Simulation summary

Q: What does r²SCAN give for Pd7Sn2Zr (I4/mmm)?
A: The energy above hull is 67 meV/atom, the cohesive energy is 4.68 eV/atom, the states at Fermi level is 0.30 per eV per atom, the unenhanced Sommerfeld coefficient is 7.0 mJ/(mol K²), the density is 9.95 g/cm³ and the formation energy with spin-orbit coupling is -0.583 eV/atom.

Task: estimate the PBEsol+DMFT result for VCo2Zn (P4/mmm) (+4.5% shear strain between [110] and [001]).
Answer: electronic heat capacity coefficient γ 14.036 mJ/(mol K²)

Q: What does r²SCAN give for CuGa2Ti2 (P4/mbm)?
A: The energy above hull is 66 meV/atom, the cohesive energy is 4.16 eV/atom, the states at Fermi level is 0.43 per eV per atom, the unenhanced Sommerfeld coefficient is 5.00 mJ/(mol K²) and the density is 6.50 g/cm³.

Q: What does r²SCAN give for TaFeIrZn (F-43m)?
A: The energy above hull is 61 meV/atom, the cohesive energy is 5.62 eV/atom, the states at Fermi level is 0.72 per eV per atom, the unenhanced Sommerfeld coefficient is 6.80 mJ/(mol K²), the density is 14.4 g/cm³ and the formation energy with spin-orbit coupling is -0.325 eV/atom.

Q: What does r2SCAN+rVV10, harmonic, at constant volume give for imiterite (Ag2HgS2)?
A: The harmonic heat capacity at 298 K by r2SCAN is 118.0 J/(mol K).

Task: estimate the PBEsol+DMFT result for Co3Ni (R-3m).
Answer: electronic heat capacity coefficient γ 62.64 mJ/(mol K²)

Task: estimate the r²SCAN result for TiPd8Al2 (Immm).
Answer: energy above hull 44 meV/atom, cohesive energy 4.72 eV/atom, states at Fermi level 0.42 per eV per atom, unenhanced Sommerfeld coefficient 10.8 mJ/(mol K²) and density 9.62 g/cm³

Q: What does r²SCAN give for FGeLaRu (P4/nmm)?
A: The energy above hull is 28 meV/atom, the cohesive energy is 5.71 eV/atom, the states at Fermi level is 0.28 per eV per atom, the unenhanced Sommerfeld coefficient is 2.68 mJ/(mol K²) and the density is 7.58 g/cm³.

Q: What does r2SCAN+U give for CuFeMg14O16 (Pmmm)?
A: The energy above hull is 35 meV/atom, the states at Fermi level is 0.10 per eV per atom, the unenhanced Sommerfeld coefficient is 7.7 mJ/(mol K²) and the density is 3.97 g/cm³.

Q: What does PBEsol+DMFT give for WC-type MoP ((0001) in-plane biaxial strain of +1%)?
A: The electronic heat capacity coefficient γ is 2.144 mJ/(mol K²).
Experiment gives MoP (P-6m2) a Sommerfeld coefficient of 2.38 mJ/(mol K²) (from the heat capacity, on a single crystal).

Q: What does r²SCAN give for NbMoRhPt (Pmmm)?
A: The energy above hull is 35 meV/atom, the cohesive energy is 6.27 eV/atom, the states at Fermi level is 0.48 per eV per atom, the unenhanced Sommerfeld coefficient is 4.52 mJ/(mol K²), the density is 13.2 g/cm³ and the formation energy with spin-orbit coupling is -0.469 eV/atom.

Q: What does r²SCAN give for C7Lu4 (P21/c)?
A: The energy above hull is 0.0 meV/atom, the cohesive energy is 6.87 eV/atom, the states at Fermi level is 0.02 per eV per atom, the unenhanced Sommerfeld coefficient is 0.6 mJ/(mol K²) and the density is 8.91 g/cm³.

Task: estimate the r²SCAN result for Ti2TaW (Imma).
Answer: energy above hull 106 meV/atom, cohesive energy 6.27 eV/atom, states at Fermi level 1.29 per eV per atom, unenhanced Sommerfeld coefficient 12.16 mJ/(mol K²), density 11.23 g/cm³ and formation energy with spin-orbit coupling 0.057 eV/atom

Task: estimate the PBEsol+DMFT result for Ni7Pt (P-6m2) ((0001) in-plane biaxial strain of -1.2%).
Answer: electronic heat capacity coefficient γ 141.76 mJ/(mol K²)

Q: What does r²SCAN give for BNiTa (P21/m)?
A: The energy above hull is 20 meV/atom, the cohesive energy is 6.92 eV/atom, the states at Fermi level is 0.30 per eV per atom, the unenhanced Sommerfeld coefficient is 2.16 mJ/(mol K²), the density is 12.77 g/cm³ and the formation energy with spin-orbit coupling is -0.650 eV/atom.

Q: What does a learned potential, harmonic, on a structure that the potential relaxed and DFT didn't give for LiP3Si3 (Pbam)?
A: The ratio of the lowest phonon gap's upper edge to its lower (1 if there is no gap) by a learned potential is 1, the zero-point energy by a learned potential is 56.8 meV per atom and the vibrational entropy at 298 K by a learned potential is 146.3 J/(mol K).